[harmonic phonons (r²SCAN+U, with PBEsol+U's Born charges)] Cr3(P2O7)2 (#2): vibrational entropy at 298 K (r2SCAN+U) = 298 J/(mol K), vibrational heat capacity C_v at 298 K from r2SCAN+U harmonic phonons = 330 J/(mol K), min ω_ph(q) over cell-doubling q (r2SCAN+U, < 0 if imaginary) = 54 cm⁻¹, ω_upper/ω_lower of the lowest-lying phonon gap (r2SCAN+U, 1 if none) = 1.01, ω_max(Γ) (r2SCAN+U, no LO-TO splitting) = 1298 cm⁻¹, wavenumber of the largest imaginary mode at the r²SCAN+U level (written as negative, 0 if absent) = 0 cm⁻¹
[DFT-r2SCAN] TiNb2Mo5 (#139): formation energy relative to the convex hull = 39 meV/atom, cohesive energy per atom = 5.81 eV per atom, density of states at the Fermi level = 0.67 per eV per atom, Sommerfeld parameter γ from the bare DOS at E_F = 12.72 mJ/(mol K²), crystallographic density D_x = 9.19 g cm⁻³
[PBEsol+DMFT] Cu2V2Se3S3 (#6), -1.5% uniaxial strain along [001]: γ_el = 17.81 mJ/(mol K²)
[DFT-r2SCAN] Mg2CrGa3 (#63): formation energy relative to the convex hull = 0.0 meV/atom, cohesive energy per atom = 2.76 eV per atom, density of states at the Fermi level = 0.26 per eV per atom, Sommerfeld parameter γ from the bare DOS at E_F = 3.60 mJ/(mol K²), crystallographic density D_x = 4.98 g cm⁻³
[DFT-r2SCAN] amorphous Co65Ta10B25 (at.%) (remark: a learned potential made the glass): vibrational entropy at 300 K = 3.02 k_B per atom, zero-point energy = 51.0 meV/atom
[DFT-PBEsol] MgBe2Se3 (#9): lowest Γ-point phonon frequency excluding acoustic modes (imaginary reported as negative) = 73.87 cm⁻¹, relative permittivity ε_r (electronic contribution, averaged over directions) = 5.742, linear CTE α_avg (300 K) = 6.534 ppm/K, macroscopic Grüneisen parameter at 300 K = 0.730, constant-pressure heat capacity at 300 K = 126.90 J/(mol K), entropy (298.15 K) = 153.90 J/(mol K)
[PBEsol+DMFT] Fe5B2Si (#140), at 12 GPa: γ_el = 54.544 mJ/(mol K²)
[PBEsol+DMFT] CoIn6 (P4/mmm), -2% uniaxial strain along [100]: γ_el = 14.077 mJ/(mol K²)
[DFT-r2SCAN] TaPd6Cu (#123): formation energy relative to the convex hull = 5 meV/atom, cohesive energy per atom = 4.89 eV per atom, density of states at the Fermi level = 0.67 per eV per atom, Sommerfeld parameter γ from the bare DOS at E_F = 12.64 mJ/(mol K²), crystallographic density D_x = 12.45 g cm⁻³, ΔE_f with SOC = -0.331 eV per atom
[DFT-r2SCAN] amorphous Ta80P20 (at.%) (remark: a learned potential made the glass): density of states at the Fermi level = 0.60 per eV per atom, γ_band = 1.7 ×10⁻⁴ k_B/K per atom
[PBEsol+DMFT] ScCo2Hf (#225): γ_el = 14.408 mJ/(mol K²)
[DFT-r2SCAN] BaPt3Ga4 (#123): formation energy relative to the convex hull = 47 meV/atom, cohesive energy per atom = 4.57 eV per atom, density of states at the Fermi level = 0.43 per eV per atom, Sommerfeld parameter γ from the bare DOS at E_F = 8.16 mJ/(mol K²), crystallographic density D_x = 10.46 g cm⁻³, ΔE_f with SOC = -0.740 eV per atom
[harmonic phonons in HSE06 (as a correction to r²SCAN's)] Li2TiO3 (#12), element: Ti: upper-to-lower edge frequency ratio of the lowest phonon band gap (HSE06, 1 if no gap) = 1, zero-point vibrational energy calculated with HSE06 = 71.9 meV/atom, phonon entropy at 298 K calculated with the HSE06 hybrid functional = 94.8 J/(mol K), HSE06 harmonic constant-volume heat capacity C_V at 298 K = 111.0 J/(mol K), titanium phonon band centre (HSE06 hybrid functional) = 308 cm⁻¹, average Ti force constant calculated with the HSE06 hybrid functional = 376 N/m; vs expt.: Li2TiO3 (C2/c): standard entropy 91.74 J/(mol K) (298.15 K, National Bureau of Standards selected value), heat capacity 111 J/(mol K) (298 K)
[PBEsol+DMFT] MnFe (#51): γ_el = 8.310 mJ/(mol K²)
[DFT-r2SCAN] MgTiPd6 (#123): formation energy relative to the convex hull = 0.0 meV/atom, cohesive energy per atom = 4.46 eV per atom, density of states at the Fermi level = 0.77 per eV per atom, Sommerfeld parameter γ from the bare DOS at E_F = 14.56 mJ/(mol K²), crystallographic density D_x = 9.85 g cm⁻³
[DFT-r2SCAN] CeTcPH (#129): formation energy relative to the convex hull = 19 meV/atom, cohesive energy per atom = 4.93 eV per atom, density of states at the Fermi level = 0.69 per eV per atom, Sommerfeld parameter γ from the bare DOS at E_F = 6.52 mJ/(mol K²), crystallographic density D_x = 7.11 g cm⁻³
[r²SCAN+rVV10] GeSi2Se6 (#15): S_vib at 50 K = 50.4 J/(mol K), S_vib at 100 K = 123.3 J/(mol K), S_vib at 200 K = 234.0 J/(mol K), S_vib at 298 K = 311.4 J/(mol K), S_vib at 600 K = 459.9 J/(mol K), S_vib at 1000 K = 572.4 J/(mol K)
[r²SCAN+U] V2F7 (#15): C_V at 50 K = 37.8 J/(mol K), C_V at 100 K = 87.3 J/(mol K), C_V at 200 K = 150.3 J/(mol K), C_V at 298 K = 180.9 J/(mol K), C_V at 600 K = 211.5 J/(mol K), C_V at 1000 K = 219.6 J/(mol K)
[r²SCAN+rVV10] Au3Bi4 (#12): formation energy relative to the convex hull = 23 meV/atom, cohesive energy per atom = 3.07 eV per atom, density of states at the Fermi level = 0.44 per eV per atom, Sommerfeld parameter γ from the bare DOS at E_F = 7.28 mJ/(mol K²), crystallographic density D_x = 12.77 g cm⁻³, ΔE_f with SOC = 0.022 eV per atom
[DFT-r2SCAN] La2MgPd3P4 (#115): formation energy relative to the convex hull = 79 meV/atom, cohesive energy per atom = 4.61 eV per atom, density of states at the Fermi level = 0.32 per eV per atom, Sommerfeld parameter γ from the bare DOS at E_F = 7.5 mJ/(mol K²), crystallographic density D_x = 6.64 g cm⁻³
[PBEsol+DMFT] TiCuAl2 (P4/mmm): γ_el = 4.812 mJ/(mol K²)
[DFT-r2SCAN] Sr2Ir3PtGa4 (#115): formation energy relative to the convex hull = 33 meV/atom, cohesive energy per atom = 4.91 eV per atom, density of states at the Fermi level = 0.37 per eV per atom, Sommerfeld parameter γ from the bare DOS at E_F = 8.7 mJ/(mol K²), crystallographic density D_x = 10.67 g cm⁻³, ΔE_f with SOC = -0.684 eV per atom
[DFT-r2SCAN] LaMnOSe2 (#12): C_V at 50 K = 37.5 J/(mol K), C_V at 100 K = 77.0 J/(mol K), C_V at 200 K = 106.0 J/(mol K), C_V at 298 K = 115.5 J/(mol K), C_V at 600 K = 122.0 J/(mol K), C_V at 1000 K = 124.0 J/(mol K)
[DFT-PBEsol] SnSi2 (#12): lowest Γ-point phonon frequency excluding acoustic modes (imaginary reported as negative) = 66.24 cm⁻¹, linear CTE α_avg (300 K) = 3.062 ppm/K, macroscopic Grüneisen parameter at 300 K = 0.442, constant-pressure heat capacity at 300 K = 64.92 J/(mol K), entropy (298.15 K) = 83.67 J/(mol K)
[DFT-r2SCAN] NiZn2 (#63): formation energy relative to the convex hull = 31 meV/atom, cohesive energy per atom = 2.72 eV per atom, density of states at the Fermi level = 0.33 per eV per atom, Sommerfeld parameter γ from the bare DOS at E_F = 2.34 mJ/(mol K²), crystallographic density D_x = 8.59 g cm⁻³
[PBEsol+DMFT] Co3Ga2 (#123): γ_el = 32.225 mJ/(mol K²)
[DFT-r2SCAN] Sc2NiRu (#123): formation energy relative to the convex hull = 11 meV/atom, cohesive energy per atom = 5.32 eV per atom, density of states at the Fermi level = 0.37 per eV per atom, Sommerfeld parameter γ from the bare DOS at E_F = 3.44 mJ/(mol K²), crystallographic density D_x = 6.51 g cm⁻³
[DFT-r2SCAN] MgAu2Zn (P63/mmc): formation energy relative to the convex hull = 0.0 meV/atom, cohesive energy per atom = 2.94 eV per atom, density of states at the Fermi level = 0.34 per eV per atom, Sommerfeld parameter γ from the bare DOS at E_F = 3.24 mJ/(mol K²), crystallographic density D_x = 11.25 g cm⁻³, ΔE_f with SOC = -0.450 eV per atom
[r²SCAN+rVV10, harmonic] Sb2OF8 (#15): upper bound over lower bound of the lowest forbidden phonon frequency range (DFT-r2SCAN, 1 if there is none) = 1.06, zero-point energy (r2SCAN) = 60.6 meV/atom, DFT (r2SCAN) vibrational entropy at T = 298 K = 256 J/(mol K)
[DFT-r2SCAN] Mg4Zn3 (#176): formation energy relative to the convex hull = 68 meV/atom, cohesive energy per atom = 1.65 eV per atom, density of states at the Fermi level = 0.26 per eV per atom, Sommerfeld parameter γ from the bare DOS at E_F = 4.27 mJ/(mol K²), crystallographic density D_x = 3.84 g cm⁻³
[r²SCAN+rVV10] Y4BiSe3 (#65): formation energy relative to the convex hull = 24 meV/atom, cohesive energy per atom = 5.30 eV per atom, density of states at the Fermi level = 0.41 per eV per atom, Sommerfeld parameter γ from the bare DOS at E_F = 7.68 mJ/(mol K²), crystallographic density D_x = 6.53 g cm⁻³, ΔE_f with SOC = -1.786 eV per atom
[PBEsol+DMFT] IrCo2Ni8 (C2/m), -2% uniaxial strain along [010]: γ_el = 156.5 mJ/(mol K²)